Formula	Space group	Case	Theory	Result	measured
Y6Bi3TeSe2	C2/m	-	r2SCAN+rVV10	energy above the ground-state hull 41 meV/atom; crystal binding energy relative to isolated atoms 4.96 eV per atom; N(E_F) 0.43 per eV per atom; γ_band 12.0 mJ/(mol K²); mass per unit volume 7.10 g/cm³; formation enthalpy with spin-orbit coupling -1.477 eV per atom	-
Sc4Co3Ga	P4/mmm	-	r²SCAN	energy above the ground-state hull 2 meV/atom; crystal binding energy relative to isolated atoms 4.56 eV per atom; N(E_F) 0.34 per eV per atom; γ_band 6.48 mJ/(mol K²); mass per unit volume 5.39 g/cm³	-
La6Zn5In	Cmmm	-	r²SCAN	energy above the ground-state hull 20 meV/atom; crystal binding energy relative to isolated atoms 3.15 eV per atom; N(E_F) 1.11 per eV per atom; γ_band 31.4 mJ/(mol K²); mass per unit volume 6.47 g/cm³	-
MgNi2TaO6	R3	-	PBEsol+DMFT	Sommerfeld coefficient γ 78.83 mJ/(mol K²)	-
NiPtTaO6	P42nm	-	r2SCAN+U	energy above the ground-state hull 51 meV/atom; N(E_F) 0.30 per eV per atom; γ_band 6.30 mJ/(mol K²); mass per unit volume 8.89 g/cm³; formation enthalpy with spin-orbit coupling -1.741 eV per atom	-
Nb6Mo5Zn	Immm	-	r²SCAN	energy above the ground-state hull 43 meV/atom; crystal binding energy relative to isolated atoms 5.78 eV per atom; N(E_F) 0.60 per eV per atom; γ_band 16.9 mJ/(mol K²); mass per unit volume 9.18 g/cm³	-
Ba8Sr2Zn	Immm	-	r²SCAN	energy above the ground-state hull 36 meV/atom; crystal binding energy relative to isolated atoms 1.96 eV per atom; N(E_F) 0.80 per eV per atom; γ_band 20.7 mJ/(mol K²); mass per unit volume 3.42 g/cm³	-
Sr2AgCuO4	P4/mmm	-	r²SCAN	heat capacity at constant volume (50 K) 36.8 J/(mol K); heat capacity at constant volume (100 K) 93.6 J/(mol K); heat capacity at constant volume (200 K) 152.0 J/(mol K); heat capacity at constant volume (298 K) 173.6 J/(mol K); heat capacity at constant volume (600 K) 192.0 J/(mol K); heat capacity at constant volume (1000 K) 196.8 J/(mol K)	-
As2S5	C2/c	-	r2SCAN+rVV10	S_vib(50 K) 37.1 J/(mol K); S_vib(100 K) 88.9 J/(mol K); S_vib(200 K) 172.2 J/(mol K); S_vib(298 K) 231.7 J/(mol K); S_vib(600 K) 346.5 J/(mol K); S_vib(1000 K) 434.0 J/(mol K)	-
CaZn3	Cmcm	-	r²SCAN	energy above the ground-state hull 28 meV/atom; crystal binding energy relative to isolated atoms 1.89 eV per atom; N(E_F) 0.47 per eV per atom; γ_band 4.44 mJ/(mol K²); mass per unit volume 5.24 g/cm³	-
Tl6SI4	P4/mnc	-	r2SCAN+rVV10	heat capacity at constant volume (50 K) 211 J/(mol K); heat capacity at constant volume (100 K) 253 J/(mol K); heat capacity at constant volume (200 K) 268 J/(mol K); heat capacity at constant volume (298 K) 272 J/(mol K); heat capacity at constant volume (600 K) 274 J/(mol K); heat capacity at constant volume (1000 K) 274 J/(mol K)	-
Mn2Se3	C2/m	-	r²SCAN	energy above the ground-state hull 6 meV/atom; crystal binding energy relative to isolated atoms 3.58 eV per atom; N(E_F) 0.26 per eV per atom; γ_band 3.05 mJ/(mol K²); mass per unit volume 5.33 g/cm³	-
V2AuS4	Imm2	(110) slab, d_slab = 9.2 Å	PBEsol+DMFT	Sommerfeld coefficient γ 16.198 mJ/(mol K²)	-
La2YSb3	C2/m	-	r2SCAN+rVV10	energy above the ground-state hull 11 meV/atom; crystal binding energy relative to isolated atoms 5.00 eV per atom; N(E_F) 0.09 per eV per atom; γ_band 1.26 mJ/(mol K²); mass per unit volume 6.13 g/cm³; formation enthalpy with spin-orbit coupling -1.475 eV per atom	-
LaPtGe	Imm2	-	r²SCAN	energy above the ground-state hull 24 meV/atom; crystal binding energy relative to isolated atoms 5.68 eV per atom; N(E_F) 0.37 per eV per atom; γ_band 2.61 mJ/(mol K²); mass per unit volume 10.34 g/cm³; formation enthalpy with spin-orbit coupling -1.167 eV per atom	LaPtGe (I41md): Sommerfeld coefficient 7.11 mJ/(mol K²) (from 3.2 to 7.7 K, by heat capacity, on a polycrystal)
Co4PtPd4	I4/mmm	at the lattice parameters of Co4PtNi4	PBEsol+DMFT	Sommerfeld coefficient γ 132.03 mJ/(mol K²)	-
IrCo2Al	P4/mmm	(110) slab, d_slab = 5.5 Å	PBEsol+DMFT	Sommerfeld coefficient γ 32.332 mJ/(mol K²)	-
MnCoGe	P3m1	-	r²SCAN	specific heat c at room temperature 0.384 kJ/(kg K); molar electronic heat capacity C_e 0.9 J/(mol K)	-
Fe5Co	Cmmm	-	r²SCAN	energy above the ground-state hull 5 meV/atom; crystal binding energy relative to isolated atoms 4.76 eV per atom; N(E_F) 0.54 per eV per atom; γ_band 7.62 mJ/(mol K²); mass per unit volume 8.10 g/cm³	-
rutile TaO2	P42/mnm	-	r²SCAN	energy above the ground-state hull 84 meV/atom; crystal binding energy relative to isolated atoms 7.35 eV per atom; N(E_F) 0.37 per eV per atom; γ_band 2.61 mJ/(mol K²); mass per unit volume 10.06 g/cm³; formation enthalpy with spin-orbit coupling -2.803 eV per atom	density 10 g/cm³ (tetragonal, 298 K)
Sc2MnIn	P4/mmm	-	r²SCAN	energy above the ground-state hull 35 meV/atom; crystal binding energy relative to isolated atoms 3.75 eV per atom; N(E_F) 0.82 per eV per atom; γ_band 7.68 mJ/(mol K²); mass per unit volume 5.16 g/cm³	-
Cs3FeBr5	I4/mcm	-	r2SCAN+U+rVV10	S_vib(50 K) 127.8 J/(mol K); S_vib(100 K) 249.3 J/(mol K); S_vib(200 K) 392.4 J/(mol K); S_vib(298 K) 478.8 J/(mol K); S_vib(600 K) 634.5 J/(mol K); S_vib(1000 K) 748.8 J/(mol K)	-
Sc2Rh4Pt2B	I4/mmm	-	r²SCAN	energy above the ground-state hull 0.0 meV/atom; crystal binding energy relative to isolated atoms 6.20 eV per atom; N(E_F) 0.72 per eV per atom; γ_band 15.21 mJ/(mol K²); mass per unit volume 11.61 g/cm³; formation enthalpy with spin-orbit coupling -0.922 eV per atom	-
SrCu7O12	Im-3	-	r²SCAN	energy above the ground-state hull 58 meV/atom; crystal binding energy relative to isolated atoms 4.00 eV per atom; N(E_F) 0.40 per eV per atom; γ_band 19.0 mJ/(mol K²); mass per unit volume 6.29 g/cm³	-
Rh2Cu3	I4/mmm	under an applied pressure of 8 GPa	PBEsol+DMFT	Sommerfeld coefficient γ 26.975 mJ/(mol K²)	-
Mn3Ir	P63/mmc	-	r²SCAN	energy above the ground-state hull 28 meV/atom; crystal binding energy relative to isolated atoms 4.54 eV per atom; N(E_F) 0.51 per eV per atom; γ_band 4.84 mJ/(mol K²); mass per unit volume 10.49 g/cm³; formation enthalpy with spin-orbit coupling -0.332 eV per atom	Mn3Ir (L12 (AuCu3 type), Pm-3m): density 11070 kg/m³
YMn2Pd8	C2/m	-	r²SCAN	energy above the ground-state hull 48 meV/atom; crystal binding energy relative to isolated atoms 4.47 eV per atom; N(E_F) 0.32 per eV per atom; γ_band 8.4 mJ/(mol K²); mass per unit volume 10.03 g/cm³	-
CaLaC4	C2/m	-	r²SCAN	energy above the ground-state hull 70 meV/atom; crystal binding energy relative to isolated atoms 6.29 eV per atom; N(E_F) 0.18 per eV per atom; γ_band 2.52 mJ/(mol K²); mass per unit volume 3.81 g/cm³	-
LaRuAl4Ge2	P4/mmm	-	r²SCAN	energy above the ground-state hull 32 meV/atom; crystal binding energy relative to isolated atoms 4.64 eV per atom; N(E_F) 0.28 per eV per atom; γ_band 5.20 mJ/(mol K²); mass per unit volume 5.44 g/cm³	-
Pd6GaGe	P4/mmm	-	r²SCAN	energy above the ground-state hull 75 meV/atom; crystal binding energy relative to isolated atoms 4.31 eV per atom; N(E_F) 0.72 per eV per atom; γ_band 13.52 mJ/(mol K²); mass per unit volume 11.01 g/cm³	-
Cs6RuF12	R-3	-	r²SCAN	energy above the ground-state hull 54 meV/atom; crystal binding energy relative to isolated atoms 3.59 eV per atom; N(E_F) 0.43 per eV per atom; γ_band 19.2 mJ/(mol K²); mass per unit volume 3.46 g/cm³	-
Be2Si2P3As	C2	-	PET-OMAD-S (machine-learned potential)	minimum optical phonon frequency ω_min at the Γ point (imaginary modes negative) 147.4 1/cm; coefficient of linear expansion at room temperature averaged over the three principal axes 3.946 10⁻⁶/K; overall Grueneisen parameter (T = 300 K) 0.563; constant-pressure heat capacity at room temperature 154.32 J/(mol K); absolute entropy at 298.15 K 149.44 J/(mol K)	-